Simulation summary

When RuTaWV (F-43m, no. 216) is calculated with PBEsol, the average volume per atom is 14.9 Å³/atom. When Ga7Ag (Fm-3m, no. 225) is calculated with PET-OMat-S (machine-learned potential), the average volume per atom is 18.8 Å³/atom. We ran r2SCAN on GaNi14P (P4/mmm, no. 123) and found that its average volume per atom is 10.6 Å³/atom. We ran r2SCAN on Ca2Si2AsP3 (C2, no. 5) and found that its average volume per atom is 22.3 Å³/atom. We ran HSE06+D3 on chalcopyrite BeGeAs2 and found that its average volume per atom is 18.9 Å³/atom. When SnAg2K2S4 (P2/c, no. 13) is calculated with r2SCAN+rVV10, the average volume per atom is 24.7 Å³/atom. When YSc2Pd2 (P4/mbm) is calculated with r2SCAN, the average volume per atom is 21.1 Å³/atom. We ran SevenNet-l3i5 (machine-learned potential) on PtIr8 (I4/mmm, no. 139) and found that its average volume per atom is 14.7 Å³/atom. We ran r2SCAN on Ag13Pt2 (P-1, no. 2) and found that its average volume per atom is 16.9 Å³/atom. We ran r2SCAN+rVV10 on La6As3SeS2 (C2/m, no. 12) and found that its average volume per atom is 27.8 Å³/atom. We ran r2SCAN on Ti6ThN2 (P-42_1m, no. 113) and found that its average volume per atom is 15.8 Å³/atom. When Tl4Rb3KS4 (P3m1, no. 156) is calculated with BEEF-vdW, the average volume per atom is 36.8 Å³/atom. We ran HSE06 on ordered CdTe0.125S0.875 (F-43m, no. 216) and found that its average volume per atom is 26.6 Å³/atom. We ran SevenNet-l3i5 (machine-learned potential) on Ta2Na2Se3S (P3m1, no. 156) ((0001) biaxial strain, ε = -1%) and found that its average volume per atom is 19.9 Å³/atom. When YPd4In (F-43m) is calculated with r2SCAN, the average volume per atom is 17.9 Å³/atom. Experiment gives KHo(SO4)2·H2O (P21/c) a volume of 12.44 Å³/atom (293 K, diffraction). When KHo(SO4)2·H2O (P2_1/c, no. 14) is calculated with r2SCAN, the average volume per atom is 12.3 Å³/atom. We ran r2SCAN+rVV10 on AlYLa2O6 (Cmc2_1, no. 36) and found that its average volume per atom is 14.6 Å³/atom. Experiment gives InEu3P3 (Pnma) a volume of 26.16 Å³/atom (140 K, diffraction). When InEu3P3 (Pnma, no. 62) is calculated with r2SCAN+rVV10, the average volume per atom is 25.3 Å³/atom. When Al8Sc2Mg3Te8S10 (P-3m1, no. 164) is calculated with HSE06+D3, the average volume per atom is 24.4 Å³/atom. When GaNi3Mn2 (P-3m1, no. 164) is calculated with r2SCAN, the average volume per atom is 12.2 Å³/atom. When OsO2 (P42/mnm) is measured, the volume is 10.75 Å³/atom (diffraction). When rutile-type osmium dioxide is calculated with r2SCAN, the average volume per atom is 10.6 Å³/atom. When C42H24N16Se2 (P-1, no. 2) is calculated with HSE06+D3(BJ), the average volume per atom is 11.5 Å³/atom. When SnGa2In2 (P4/mbm, no. 127) is calculated with r2SCAN, the average volume per atom is 23.7 Å³/atom. When SnZr2Sb3 (P-4m2, no. 115) is calculated with r2SCAN, the average volume per atom is 24.2 Å³/atom.